Calculated properties

MgSiN2 [P3m1] was studied in DFT (PBEsol), where its lowest zone-center optical phonon frequency (negative if imaginary) equals 202.2 cm⁻¹, its isotropically averaged linear thermal expansion coefficient (TEC) at room temperature equals 4.551 10⁻⁶/K, its linear thermal expansion coefficient perpendicular to the c axis at room temperature equals 4.960 10⁻⁶/K, its linear thermal expansivity along c at room temperature equals 3.734 10⁻⁶/K, its macroscopic Grüneisen parameter at room temperature equals 0.890 and its C_p at room temperature equals 63.88 J/(mol K). In experiments on MgSiN2 (Pna21), the linear thermal expansion coefficient is 3.82 10⁻⁶/K (polycrystal, 300 K), the linear thermal expansion coefficient is 4 10⁻⁶/K (along c, 300 K, neutron powder diffraction) and the heat capacity is 61.72 J/(mol K) (polycrystal, 300 K, adiabatic calorimetry). Within DFT (PBEsol), GaAlP2 [P3m1] is found to have a lowest zone-center optical phonon frequency (negative if imaginary) of 85.67 cm⁻¹, an isotropically averaged linear thermal expansion coefficient (TEC) at room temperature of 3.633 10⁻⁶/K, a linear thermal expansion coefficient perpendicular to the c axis at room temperature of 3.720 10⁻⁶/K, a linear thermal expansivity along c at room temperature of 3.459 10⁻⁶/K, a macroscopic Grüneisen parameter at room temperature of 0.537 and a C_p at room temperature of 85.12 J/(mol K). Ga5P2As2Sb [I-4m2] was studied in DFT (r2SCAN), where its lowest zone-center optical phonon frequency (negative if imaginary) equals 57.68 cm⁻¹, its isotropically averaged linear thermal expansion coefficient (TEC) at room temperature equals 5.319 10⁻⁶/K, its macroscopic Grüneisen parameter at room temperature equals 0.705, its C_p at room temperature equals 228.7 J/(mol K) and its entropy at 298.15 K equals 314.2 J/(mol K). Within DFT (PBEsol), B33 HfPt [Cmcm] is found to have a lowest zone-center optical phonon frequency (negative if imaginary) of 89.08 cm⁻¹, an isotropically averaged linear thermal expansion coefficient (TEC) at room temperature of 7.436 10⁻⁶/K, a macroscopic Grüneisen parameter at room temperature of 1.900, a C_p at room temperature of 49.86 J/(mol K) and an entropy at 298.15 K of 84.06 J/(mol K).